DFT results

At the DFT (PBEsol) level, the tantalum molybdenum boride TaMo2B2 (P4/mbm) (biaxial ε∥ = +2.4%, (001) plane) shows a V/N of 12 Å3/atom. At the r2SCAN meta-GGA level, Ti3W intermetallic (Fm-3m) shows a V/N of 17 Å3/atom. According to PET-OMat-S (machine-learned potential), WSi5C6 (P3m1) has an E_form of -0.1 eV atom⁻¹. In the lab, BaZnOS (Cmcm) shows a band gap of 3.9 eV (powder, diffuse reflectance). At the G0W0 from r²SCAN level, BaZnOS (Cmcm) (r2SCAN-optimized structure) shows a calculated energy gap of 4.0 eV. According to r²SCAN + SOC, the barium copper nitride BaCuN (C2/c) (remark: The undoped crystal's own electrons and holes change the coefficient by 10 μV/K or more up to 10²⁰ per cm³ at 300 K, up to 10²⁰ at 600 K and up to 10²¹ at 900 K, and the second set's often at heavier doping and lower temperature too. Those values, of which some even have their sign reversed, hang on the gap, and on giving electrons and holes the same relaxation time. r2SCAN can close a real gap. HSE06 gives these bands a gap of 0.55 eV) has a S (undoped, 300 K) of -44 μV K⁻¹, a S (undoped, 600 K) of -63 μV K⁻¹ and a S (undoped, 900 K) of -76 μV K⁻¹. At the r2SCAN meta-GGA level, AgAsCO (P21/m) (remark: doubtful: it includes the strain energy of another functional's geometry) shows an E_form of -0.1 eV atom⁻¹. According to r²SCAN+U, Mn2AsPO7 (Cm) has an antiferromagnetic transition temperature of 13 K, a molecular-field ordering temperature of 17 K, a Curie–Weiss temperature of -13 K, a magnon bandwidth W of 2.1 meV, a maximum spin-wave velocity of 1.0 km/s and a minimum magnon velocity v_min of 0.35 km/s. According to r²SCAN + SOC, conduction electrons in cesium magnesium hydride Cs4Mg3H10 (Cmce) has a Seebeck coefficient at 900 K and a carrier concentration of 1e+18 cm⁻³ of -653 μV K⁻¹, a Seebeck coefficient at 900 K and a carrier concentration of 1e+19 cm⁻³ of -455 μV K⁻¹, a Seebeck coefficient at 900 K and a carrier concentration of 1e+20 cm⁻³ of -263 μV K⁻¹ and a Seebeck coefficient at 900 K and a carrier concentration of 1e+21 cm⁻³ of -103 μV K⁻¹. At the r2SCAN meta-GGA level, CaCuAl6 intermetallic (P4/mmm) shows a real dielectric function ε1(633 nm) of 8.7 and an imaginary part of the dielectric function at 633 nm of 27. According to HSE06 hybrid DFT, BaB2ZrO6 (R-3) has a calculated energy gap of 6.2 eV. At the r²SCAN+rVV10 level, Cmcm AgCuS(100) on R-3m RbHoS2(0001) shows an ideal work of separation of 0.33 J m-2 and a shortest distance across the interface of 3.48 Å. Measurements on Y (P63/mmc) find a C33 of 76.9 GPa (295 K, measured values compiled by Hearmon), a C44 of 24.3 GPa (hexagonal, single crystal, 298 K) and a C66 of 24.7 GPa (hcp, 300 K). According to PBE+D3, alpha-Y has a c33 of 85.2 GPa, a c44 of 26.2 GPa and a c66 of 26.6 GPa. At the DFT (PBEsol) level, CsK4CuO2Se (P4/mmm) ([001] axis strained uniaxially by -1.5%) (remark: doubtful) shows a low-frequency dielectric constant of 9. According to r2SCAN meta-GGA, a neutral Ni_{Cu} center in Ru2NiCu intermetallic (P2/m) (32 atoms per supercell) has an average outward breathing displacement of the defect's nearest neighbours of -0.017 Å and a largest displacement magnitude among host-lattice atoms of 0.045 Å. According to r2SCAN meta-GGA, Ag7Zn2Al2 intermetallic (Imm2) has a lightness in the CIE L*a*b* color space of 86, a redness (a*) of 3, a b* coordinate in CIELAB colour space of 4 and a C* of 5. According to DFT-LDA, the potassium lanthanum oxide KLaO2 (P63/mmc) has a ⟨ε∞⟩ of 3.744, a n_avg (long-wavelength limit, mean over directions) of 1.935 and a signed birefringence (nε − nω) of -0.208. Measurements on ZrS2 (P-3m1) find a highest zone-centre phonon of 334 cm⁻¹ (1T trigonal, 300 K, micro-Raman spectroscopy). According to r²SCAN+rVV10, 1T-ZrS2 (remark: without LO-TO splitting) has a highest phonon wavenumber at q = 0 (without LO–TO splitting) of 328 cm^-1. At the Boltzmann equation in the hybrid HSE06, with B's mass set to 27 level, calcite-type AlBO3 (R-3c) (temperature: 300, grain: 20, mass of: B, mass: 27.0) shows an average lattice thermal conductivity at 300 K for a grain size of 20 nm (BTE, HSE06, atomic mass of one element changed) of 14.11 W/mK. According to r2SCAN meta-GGA, the silver selenide Ag5Se (Cmmm) has a stiffness coefficient c11 of 115 GPa, a stiffness coefficient c12 of 72.2 GPa, a stiffness coefficient c13 of 86.1 GPa, a stiffness coefficient c22 of 108 GPa, a stiffness coefficient c23 of 75.9 GPa and a stiffness coefficient c33 of 113 GPa. According to r²SCAN+SOC, Hf4Se2TeS5 (Cm) has a harmonic average of the effective mass of holes over crystal directions of 0.293 m_e. At the r2SCAN meta-GGA level, the titanium cobalt phosphide Ti2Co12P7 (P-6) shows a logarithmic volume derivative of the magnetic moment of 1.09 and a bulk modulus of 231 GPa. According to PET-OMAD-S (machine-learned potential), Ti4CAs2N (P-3m1) has a V/N of 13 Å3/atom. At the r²SCAN+U level, V4O5F7 (P1) shows an energy offset ΔE to the next same-spin valence band of 0.03 eV. According to HSE03, the (1 0 0) face of ytterbium gold silicide YbAu2Si2 (I4/mmm) (d_slab = 10.6 Å) (remark: doubtful: it includes the strain energy of another functional's geometry) has a γ_surf of 1.0 J m-2.